6H silicon carbide (10-10) covered by P-3m1 magnesium chloride (0001), fit 3
functional: r²SCAN+rVV10
minimum interfacial distance: 3.39 Å
interface dipole barrier: -0.0928 eV

BaMgAu (space group P-62m), +3% uniaxial strain along [11-20]
functional: DFT (r2SCAN)
remark: doubtful: the cells may differ in a second way, such as a distortion that only some of them made, so their differences needn't come from the stated change
DOS within ~0.2 eV of E$_{F}$: 0.701 states/eV per atom

SeOF$_{2}$ (space group P1)
functional: optB88-vdW
mean atomic volume: 16.4 A^3/atom
lab value: SeOF2 (Pca21): volume 16.44 Å³/atom (diffraction)

GaIn$_{2}$Rh$_{2}$ (space group Immm)
functional: DFT (r2SCAN)
energy width ΔE of the hyperbolic window: 0.00 eV
mean imaginary part of the interband dielectric function from 800 to 2500 nm: 17

TiGeO4 (space group P21/c)
functional: DFT (r2SCAN)
bulk modulus K: 244 GPa

LaYNi2Ge2 (space group P-3m1)
functional: DFT (r2SCAN)
closest Ni–Ge contact distance: 2.37 Å
closest Y–Ni contact distance: 3.03 Å
closest La–Ge contact distance: 3.21 Å

Sb2Te2O7 (space group C2/m)
functional: MACE-MPA-0+D3(BJ) (machine-learned potential)
formation energy from the elements: -1.34 eV per atom

Zn$_{2}$CsBr$_{5}$ (space group P2$_{1}$/m)
functional: r²SCAN+rVV10
E_above_hull: 49 meV per atom
E$_{coh}$: 2.70 eV per atom
density ρ: 4.31 g cm⁻³